Reported measurements

Q: What conventional cell volume has been measured for Ca2SiO4 (Pnma, Z = 4, diffraction)?
A: 384 Å³.

Q: What conventional cell volume has been measured for NdAl2Ge2 (P-3m1, 5 atoms per cell, powder, X-ray diffraction)?
A: 108 Å³.